According to r2SCAN meta-GGA, Zr5Sn3B [#193] has a volume per atom of 20.5 Å³/atom.
At the r2SCAN+D4 level, AgLaTe2 [#166] shows a volume per atom of 31.3 Å³/atom.
At the r2SCAN meta-GGA level, Li5Mg7 [#12] shows a volume per atom of 20.9 Å³/atom.
At the r2SCAN meta-GGA level, Li2V2O5F2 [#9] shows a volume per atom of 11.3 Å³/atom.
At the r2SCAN meta-GGA level, MgSnO3 [#11] shows a volume per atom of 13.1 Å³/atom.
At the r2SCAN meta-GGA level, YAg2 [#74] shows a volume per atom of 21.9 Å³/atom.
According to r2SCAN meta-GGA, K4Se3S [P3m1] has a volume per atom of 33.1 Å³/atom.
According to r2SCAN+D3(BJ), Al3BP3Sb [#38] has a volume per atom of 19.8 Å³/atom.
According to r2SCAN+rVV10, RbWF6 [#148] has a volume per atom of 15.1 Å³/atom.
According to r2SCAN meta-GGA, ScZr6Fe2 [#12] has a volume per atom of 20.4 Å³/atom.
At the MACE-MPA-0 (machine-learned potential) level, Mn2Ta2O7 [#12] (remark: not the ground state) shows a volume per atom of 15.0 Å³/atom.
In experiments on C16H8F6O6S2 (P-1), the volume is 11.34 Å³/atom (100 K, diffraction). At the r2SCAN+rVV10 level, C16H8F6O6S2 [#2] shows a volume per atom of 10.9 Å³/atom.
At the r2SCAN meta-GGA level, AgZnAl2 [#99] shows a volume per atom of 15.9 Å³/atom.
Experiment gives CdTe (F-43m) a volume of 34.01 Å³/atom (diffraction). According to r2SCAN+rVV10, CdTe [P42/mnm] has a volume per atom of 36.5 Å³/atom.
According to r2SCAN meta-GGA, LuMgNO [#123] (+3% biaxial strain in the (110) plane) has a volume per atom of 12.4 Å³/atom.
According to r2SCAN meta-GGA, ScAg2GaS4 [P1] has a volume per atom of 22.8 Å³/atom.